When Si at the P position in monoclinic Ag2P3 (space group C2/m, monoclinic) (site 4i at 0.32 0 0.03, in the growth that favours it most) is calculated with r2SCAN with HSE06 band edges, the formation energy E_f of the defect with charge 0 for a Fermi level at the top of the valence band is 1.34 eV and the formation energy E_f of the defect with charge -1 for a Fermi level at the top of the valence band is 1.37 eV. We ran r²SCAN on triclinic Hf2ON2 (space group P1, triclinic) and found that its calculated direct band gap is 2.52 eV and its bandgap calculated with spin–orbit coupling (SOC) is 2.38 eV. We ran r²SCAN on orthorhombic Tb2SrO4 (space group Pnma, orthorhombic) and found that its frequency ω of the strongest infrared-active mode is 249 1/cm, its band strength A of the most intense IR absorption is 1798 km/mol, its total infrared absorption intensity is 5515 km/mol and its highest polar longitudinal optical phonon frequency is 622 1/cm. We ran r2SCAN+rVV10 on monoclinic Ag5LaBa2Se6 (space group C2/m, monoclinic) and found that its electron effective mass along the b axis is 0.41 mₑ, its me* at 6° from a is 0.70 mₑ and its electron effective mass along a direction 6° from the reciprocal axis c* is 9.2 mₑ. When an O self-interstitial in collinsite (Ca2Mg(PO4)2·2H2O) (in the growth that favours it most) is calculated with r2SCAN with HSE06 band edges, the formation energy E_f of the defect with charge +1 for a Fermi level at the top of the valence band is 2.01 eV, the formation energy E_f of the defect with charge 0 for a Fermi level at the top of the valence band is 2.90 eV, the formation energy E_f of the defect with charge -1 for a Fermi level at the top of the valence band is 6.62 eV and the formation energy E_f of the defect with charge -2 for a Fermi level at the top of the valence band is 9.81 eV. We ran r²SCAN on Cu2TiSe3 (space group C2/m) and found that its average on-site IFC (Cu) is 87 N/m, its average on-site IFC (Ti) is 150 N/m and its average on-site IFC (Se) is 132 N/m. Experiment gives TbB3O6 (C2/c) a volume of 9.72 Å³/atom (293 K, diffraction). We ran r²SCAN on monoclinic TbB3O6 (terbium metaborate) (space group C2, monoclinic) and found that its V/N is 12 Å³ per atom. We ran r²SCAN on rhombohedral InAuAgSr (space group R3m, rhombohedral) and found that its ρ × λ (worst axis) is 21.1 ×10⁻¹⁶ Ω m². When monoclinic Sn2Li2S3 (space group C2/m, monoclinic) is calculated with r2SCAN+rVV10, the ΔHf is -0.9 eV atom⁻¹. We ran r²SCAN on Y2Pd4AlSi3 (space group P-4m2) and found that its absorptive part of the interband relative permittivity at 3 eV is 7.2 and its absorptive part of the interband relative permittivity at 5 eV is 7.9. When βI-lithium cobalt orthosilicate is calculated with r2SCAN+U shifted to the HSE06 gap, the long-wavelength index of refraction is 1.68, the optical dielectric constant is 2.83, the RI at 589 nm is 1.70, the long-wavelength birefringence is 0.016, the refractive-index anisotropy at 589 nm is 0.018 and the reciprocal dispersive power is 50. We ran r²SCAN on orthorhombic Rh2SrSe4 (space group Pnma, orthorhombic) and found that its net magnetization is 0.0 μ_B/atom. We ran r²SCAN on hexagonal Hf5Si3N (space group P6_3/mcm, hexagonal) and found that its CIELAB a* − b* is 0.3. When rhombohedral MgCaSbI (space group R-3m, rhombohedral) is calculated with HSE, the calculated E_gap is 2.1 eV. When Ti2Rh (space group I4/mmm) (-3% uniaxial strain along [001]) is calculated with r²SCAN (remark: without LO-TO splitting), the highest optical phonon frequency at Γ is 357 1/cm. We ran r2SCAN+rVV10 on Cmcm Y3Ge4(001) on P63mc AlN(11-20) and found that its d_min (film–substrate) is 1.95 angstrom and its interface dipole (ID) is 0.325 eV.